compound	symmetry	system	method	remark	result	measured
Cs2CaCu2Cl6	C2/m	-	r2SCAN+rVV10	-	energy above the convex hull 38 meV per atom; atomisation energy per atom 3.67 eV atom⁻¹; density ρ 3.47 g/cc	-
amorphous Al$_{0.38}$Hf$_{0.32}$Sc$_{0.16}$Ta$_{0.14}$O$_{1.8}$	-	-	r2SCAN+rVV10	a learned potential made the glass	density ρ 6.45 g/cc	-
bismuth scandium oxide (BiScO$_{3}$)	R3c	substitutional Fe impurity at the Sc site	HSE	further charges may be stable	(+2/0) transition level above the valence band 0.45 eV; (+2/0) transition level below the conduction band 3.84 eV; (0/-1) acceptor level above the valence band 2.75 eV; (0/-1) acceptor level below the conduction band 1.54 eV; (-1/-3) transition level above the valence band 3.94 eV; (-1/-3) transition level below the conduction band 0.35 eV	-
cadmium gold gallium telluride Cd$_{2}$AuGaTe$_{4}$	I$\bar{4}$2m	-	r2SCAN+rVV10 shifted to the HSE06 gap	-	long-wavelength refractive index 3.09; high-frequency dielectric constant 9.56; n at 589 nm 3.65; static electronic birefringence 0.043; birefringence Δn at 589 nm 0.158; E$_{onset}$ (direct absorption, α = 1/μm) 1.00 eV	-
ScHfGa$_{4}$ intermetallic	Immm	-	r²SCAN	-	imaginary part of the interband dielectric function at 0.5 eV 50; imaginary part of the interband dielectric function at 0.75 eV 36; imaginary part of the interband dielectric function at 1 eV 28; imaginary part of the interband dielectric function at 1.25 eV 26; imaginary part of the interband dielectric function at 1.5 eV 26; imaginary part of the interband dielectric function at 2 eV 21	-
B8 O1	Cm	mobile holes (h⁺)	r2SCAN with spin–orbit coupling	-	largest ratio of power factor to scattering time at 300 K with a thermopower of at least 100 μV/K in magnitude 3.3 ×10¹⁰ W/(m K² s)	-
Na2InBiI6	R3, No. 146	biaxially strained by -1% in the (0001) plane	HSE	-	mean atomic volume 42.3 A^3/atom	-
titanium ruthenium silicide TiRuSi	Ima2	-	r²SCAN	-	E$_{f}$ -0.92 eV atom⁻¹	-
Co2(AsO4)Cl	P21/m	at 300 K	r2SCAN+U	-	wavenumber below which modes carry 50% of the heat in a polycrystal with 100 nm grains 67 cm^-1; wavenumber below which modes carry 90% of the heat in a polycrystal with 100 nm grains 183 cm^-1	-
HfAg intermetallic	Cmcm	-	r²SCAN	the magnetic order is undecided	largest local moment 0.26 μB; magnetic polarization J 0.00 T; absolute spin polarisation at the Fermi level 0.00 %	-
Mn$_{2}$FeGa intermetallic	I4/mmm	-	r²SCAN	-	largest local moment 3.37 μB; magnetic polarization J 0.00 T; absolute spin polarisation at the Fermi level 0.00 %; energy change from FM to the most stable non-FM ordering -22 meV per magnetic atom	saturation moment per atom 0.1775 μB (tetragonal Heusler (D0_22-type), 5 K, magnetometry)
sodium titanium chloride Na$_{2}$TiCl$_{4}$	Pbam	(110) facet, Na termination above Cl	r2SCAN+U	-	Δz of surface Na (positive away from the slab center) -0.50 Å	-
Cu$_{3}$Mn$_{2}$F$_{12}$·12H$_{2}$O	P$\bar{1}$	-	r2SCAN+U	-	magnetic polarization J 0.13 T	-
strontium platinum silicide SrPtSi	P2$_{1}$3	-	r²SCAN	-	dimensionless electron–phonon coupling (EPC) strength λ 0.16; proportion of the total e-ph coupling strength λ carried by the three lowest-lying branches 17 %; critical temperature for superconductivity 0.00 K; anisotropic T$_{c}$ 0.00 K; electronic specific heat coefficient γ including electron-phonon enhancement 1.4 mJ/(K² mol of formula units); density of states at the Fermi level for both spins 0.17 per eV per atom	-
baddeleyite-type tantalum oxide nitride	-	O vacancy	r2SCAN with HSE06 band edges	further charges may be stable	no-phonon line energy for hole trapping by the defect in charge state +1 2.23 eV; lattice reorganization energy λ (h⁺ capture, initial q = +1) 0.66 eV; average vibrational quantum for hole capture by a center of charge +1 49 meV; lower limit on the Huang–Rhys factor for hole capture by a center of charge +1 13.3; classical hole capture barrier from the configuration coordinate diagram (initial charge +1) 0.94 eV; emission peak energy for radiative hole capture in charge state +1 1.57 eV	-
In7AlP8	F-43m	Fe on In's site, site 4a at 0 0 0	r2SCAN+rVV10 with HSE06 band edges	-	no-phonon line energy for hole trapping by the defect in charge state -1 1.07 eV; lattice reorganization energy λ (h⁺ capture, initial q = -1) 0.09 eV; emission peak energy for radiative hole capture in charge state -1 0.98 eV; emission FWHM at 300 K for hole capture in charge state -1 0.16 eV	-